First-principles data

We ran MACE-MPA-0 (machine-learned potential) on Ga3Nb in I4/mmm and found that its mean atomic volume is 16 Å^3/atom. In experiments on it, the volume is 15.69 Å³/atom (diffraction).

When CoLiPO4 in Pc is calculated with r²SCAN+U, the mean atomic volume is 12 Å^3/atom. Experimentally, CoLiPO4 (Pnma) has a volume of 10.17 Å³/atom (298 K, diffraction).

We ran RPBE on ScYCaTe2Se2 in P2/m and found that its mean atomic volume is 31 Å^3/atom.

When K in Im-3m is calculated with MACE-MPA-0 (machine-learned potential), the mean atomic volume is 75 Å^3/atom. In the lab, K (Im-3m) shows a volume of 75.62 Å³/atom (diffraction).

When Ti6Cu8Be15 in Fm-3m is calculated with r²SCAN, the mean atomic volume is 11 Å^3/atom.

When TaNBr in Pmmn is calculated with r²SCAN+rVV10, the mean atomic volume is 19 Å^3/atom.

When zinc-blende CdTe in F-43m (+1% biaxial strain in the (001) plane) is calculated with SCAN, the mean atomic volume is 35 Å^3/atom. Experimentally, unstrained CdTe (F-43m) has a volume of 34.01 Å³/atom (diffraction).

When CdCl2-type CdBr2 is calculated with r²SCAN+D3(BJ), the mean atomic volume is 29 Å^3/atom.